- BaNbO3F (Cmc2_1, No. 36): PBEsol, harmonic PBEsol first phonon gap edge ratio (upper/lower, 1 if gapless) 1.01, PBEsol zero-point energy 56.9 meV per atom, vibrational contribution to the entropy at T = 298 K from DFT-PBEsol 145.2 J/(mol K)
- B4 magnesium sulfide (MgS): PET-OMAD-S (machine-learned potential) wavenumber of the lowest-lying optical phonon at the Brillouin zone centre (negative if imaginary) 79.17 cm-1, average linear CTE at room temperature 8.111 ppm/K, mean Gruneisen parameter ⟨γ⟩ (300 K) 0.822, heat capacity at room temperature under constant pressure 44.34 J/(mol K), third-law entropy at 298.15 K 53.58 J/(mol K) [observed: MgS (Fm-3m): heat capacity 45.6 J/(mol K) (298.15 K, evaluated compilation); MgS (cubic, Fm-3m): linear thermal expansion coefficient 14.6 10⁻⁶/K; MgS (niningerite, Fm-3m): standard entropy 50.3 J/(mol K) (298.15 K)]
- LuMn2B6 (Immm, No. 71): PBEsol, quasi-harmonic to first order, at constant pressure, with the electrons' part, if any heat capacity at constant pressure at 300 K by PBEsol 147.6 J/(mol K)
- B2 rhodium aluminide (RhAl): PBEsol average linear CTE at room temperature 8.595 ppm/K, mean Gruneisen parameter ⟨γ⟩ (300 K) 1.943, heat capacity at room temperature under constant pressure 45.44 J/(mol K), third-law entropy at 298.15 K 50.18 J/(mol K)
- lithium fluoride (LiF): PET-OMAD-S (machine-learned potential) average linear CTE at room temperature 33.54 ppm/K, mean Gruneisen parameter ⟨γ⟩ (300 K) 1.896, heat capacity at room temperature under constant pressure 42.96 J/(mol K), third-law entropy at 298.15 K 35.86 J/(mol K) [observed: linear thermal expansion coefficient 37 10⁻⁶/K (273 to 373 K), Grüneisen parameter 1.6 (rock salt, single crystal, 300 K, from expansion, bulk modulus and heat capacity), heat capacity 41.8 J/(mol K) (300 K), standard entropy 35.9 J/(mol K) (cubic, 298 K)]
- half-Heusler LiMgSb (F-43m): r2SCAN+rVV10, harmonic r2SCAN vibrational entropy at 298 K 91.2 J/(mol K), lowest phonon frequency at cell-doubling wave vectors from r2SCAN (negative values denote imaginary modes) 60 cm-1, r2SCAN maximum zone-center phonon frequency without the nonanalytic correction 284 cm-1, average phonon frequency ⟨ω⟩ calculated with r2SCAN 199 cm-1, zero-point energy (ZPE) calculated with r2SCAN 37.0 meV per atom, upper edge divided by lower edge of the lowest-frequency gap in the r2SCAN phonon spectrum (set to 1 without a gap) 1.5
- Mg3Sb2 (P-3m1), at 1 GPa: PET-OMAD-S (machine-learned potential) third-law entropy at 298.15 K 181.95 J/(mol K) [observed: Mg3Sb2 (P-3m1) at ambient pressure: standard entropy 136.7 J/(mol K) (298 K)]
- B2 ScRu: PBEsol average linear CTE at room temperature 8.914 ppm/K, mean Gruneisen parameter ⟨γ⟩ (300 K) 1.670, heat capacity at room temperature under constant pressure 48.52 J/(mol K), third-law entropy at 298.15 K 63.32 J/(mol K)
- K4Mg4Sb3P (I4mm): PET-OMAD-S (machine-learned potential) average linear CTE at room temperature 23.93 ppm/K, mean Gruneisen parameter ⟨γ⟩ (300 K) 1.199, heat capacity at room temperature under constant pressure 292.7 J/(mol K), third-law entropy at 298.15 K 457.6 J/(mol K)
- fcc strontium (Sr): PET-OMAD-S (machine-learned potential) average linear CTE at room temperature 23.61 ppm/K, mean Gruneisen parameter ⟨γ⟩ (300 K) 1.046, heat capacity at room temperature under constant pressure 25.24 J/(mol K), third-law entropy at 298.15 K 53.66 J/(mol K) [observed: linear thermal expansion coefficient 22.5 10⁻⁶/K (fcc, 293 K), Grüneisen parameter 0.93, heat capacity 26.8 J/(mol K) (298.15 K, evaluated compilation), standard entropy 55 J/(mol K) (298.15 K, evaluated compilation)]
- La4P3Se (Pm-3m): PBEsol average linear CTE at room temperature 9.088 ppm/K, mean Gruneisen parameter ⟨γ⟩ (300 K) 1.484, heat capacity at room temperature under constant pressure 193.04 J/(mol K), third-law entropy at 298.15 K 276.32 J/(mol K)
- Heusler ScPd2In: PBEsol wavenumber of the lowest-lying optical phonon at the Brillouin zone centre (negative if imaginary) 97.17 cm-1, average linear CTE at room temperature 13.46 ppm/K, mean Gruneisen parameter ⟨γ⟩ (300 K) 2.330, heat capacity at room temperature under constant pressure 100.16 J/(mol K), third-law entropy at 298.15 K 158.12 J/(mol K)